{"formula": "Ca₂MgSe₃", "sg": "Immm", "xc": "r2SCAN", "bulk modulus [GPa]": 55}
{"formula": "Sc2InYN4", "sg": "R3m", "xc": "PET-OMat-S (machine-learned potential)", "bulk modulus [GPa]": 173}
{"formula": "CaGa₂O₁₂Se₄", "sg": "P-1", "xc": "r2SCAN", "bulk modulus [GPa]": 64}
{"formula": "RbDyO2", "sg": "R-3m", "xc": "r2SCAN", "bulk modulus [GPa]": 90}
{"formula": "Al₇LaPd₂Y₂", "sg": "R-3m", "xc": "r2SCAN", "bulk modulus [GPa]": 96}
{"formula": "CoGaSn", "sg": "F-43m", "xc": "r2SCAN", "bulk modulus [GPa]": 120}
{"formula": "Ta₂W₃", "sg": "I4/mmm", "xc": "PBEsol", "bulk modulus [GPa]": 276}
{"formula": "H₃Pr", "sg": "Pnnm", "xc": "r2SCAN", "bulk modulus [GPa]": 79}
{"formula": "B₂Be₃C", "sg": "Pnma", "xc": "r2SCAN", "bulk modulus [GPa]": 207}
{"formula": "Ca(OH)2", "sg": "P-3m1", "xc": "MS2, Reuss's bound, as under hydrostatic pressure", "bulk modulus [GPa]": 30, "observed": "bulk modulus = 32.4 GPa (trigonal portlandite (brucite group), single crystal, Brillouin spectroscopy)"}
{"formula": "Ag₂CaF₆Mg", "sg": "P2₁/c", "xc": "r2SCAN", "bulk modulus [GPa]": 82}
{"formula": "GaInSeTe", "sg": "P-6m2", "xc": "r²SCAN+rVV10", "bulk modulus [GPa]": 27}
{"formula": "Ca2Rh5SnB2", "sg": "P4/mbm", "xc": "r2SCAN", "bulk modulus [GPa]": 164}
{"formula": "BiSc₂Te", "sg": "R-3m", "xc": "r²SCAN+rVV10", "bulk modulus [GPa]": 67}
{"formula": "tellurantimony (Sb₂Te₃)", "xc": "r²SCAN+rVV10", "bulk modulus [GPa]": 31, "observed": "bulk modulus = 44.8 GPa (single crystal)"}
{"formula": "S₂Si", "sg": "P2₁/c", "xc": "r²SCAN+rVV10", "bulk modulus [GPa]": 19}